Computed values

Crystal	Space group	measured	Method	Remark	E_f [eV/atom]
triclinic CuH₁₀As₄O₁₆	P1̄, No. 2	-	r2SCAN+U+rVV10	-	-1.19
tetragonal Pt₃AuCd₄ intermetallic	P4/mmm, No. 123	-	BEEF-vdW	-	-0.28
tetragonal TaAl₂W₃ intermetallic	P4/mmm, No. 123	-	DFT-r2SCAN	-	0.08
CuSi	Cmcm	-	DFT-r2SCAN	-	0.17
tetragonal KAgO (potassium silver oxide)	I4/mmm, No. 139	-	DFT-HSE06	-	-0.77
KPt2F11	Ibam	-	DFT-r2SCAN	-	-1.65
monoclinic Na₂Cu₂Zr₃S₈ (sodium copper zirconium sulfide)	C2/m, No. 12	-	DFT-r2SCAN	-	-1.50
AgSb2O6	C2/m	-	DFT-r2SCAN	-	-1.17
DyVO4	I41/amd	-	DFT-PBEsol	-	-3.10
HfZr4Ga	P4/mmm	-	DFT-HSE06	doubtful: it includes the strain energy of another functional's geometry	-0.14
NaOsOBr4	C2/m	-	r2SCAN+D3(BJ)	-	-1.00
monoclinic K₄U₃TiN₈ (potassium uranium titanium nitride)	C2, No. 5	-	DFT-r2SCAN	-	-1.16
monoclinic Ba₂SnF₈ (barium tin fluoride)	C2/m, No. 12	-	DFT-r2SCAN	-	-3.56
tetragonal ScNbO₄ (scandium niobium oxide)	I4₁/a, No. 88	-	SevenNet-0 (machine-learned potential)	-	-3.00
CdPb2SSe2	Cmc21	-	DFT-PBEsol	-	-0.51
cubic RbCd₁₃ intermetallic	Fm3̄c, No. 226	-	DFT-r2SCAN	-	-0.09
monoclinic Ti₆TaAl₅ intermetallic	P2/m, No. 10	-	DFT-PBEsol	-	-0.33
triclinic C₃₀H₁₈N₄O₆	P1, No. 1	-	r2SCAN+rVV10	-	-0.04
tetragonal PaMo₄O₁₂ (protactinium molybdenum oxide)	I4/mmm, No. 139	-	r2SCAN+U	-	-2.29
tetragonal Sc₃NbC₂O₂	P4/mmm, No. 123	-	DFT-r2SCAN	-	-1.99
tetragonal SrMgBeN₂ (strontium magnesium beryllium nitride)	I4mm, No. 107	-	MACE-MPA-0 (machine-learned potential)	-	-0.68
half-Heusler ZrNiGe	-	-	r2SCAN+rVV10	-	-0.87
hexagonal Ca₃PdAl₃Ge₂ (calcium palladium aluminum germanide)	P6̄2m, No. 189	-	DFT-PBEsol	-	-0.68
tetragonal K₂BeSnSe₄ (potassium beryllium tin selenide)	I4̄, No. 82	-	r2SCAN+rVV10	-	-1.00
trigonal CsSrAsO₃	P3, No. 143	-	DFT-r2SCAN	-	-2.20
trigonal Ti₂TaCN₂	P3̄m1, No. 164	-	DFT-r2SCAN	-	-1.36
X2-Y₂SiO₅	C2/c, No. 15	formation enthalpy = -3.716 eV/atom (high-temperature drop solution calorimetry)	PBE+D3	-	-3.44
tetragonal NiPt₄Au intermetallic	P4/mmm, No. 123	-	DFT-r2SCAN	-	-0.04
Ba2BiMnS5	Cmc21	-	r2SCAN+rVV10	-	-1.48
tetragonal Mn₄Fe₅ intermetallic	I4/mmm, No. 139	-	DFT-r2SCAN	-	0.03
tetragonal Ba₂MgAu₄Zn₃ intermetallic	P4̄m2, No. 115	-	DFT-r2SCAN	-	-0.56
rock-salt CaO	Fm-3m	formation enthalpy = -3.294 eV/atom (rock-salt, 298 K)	OFR2	-	-3.05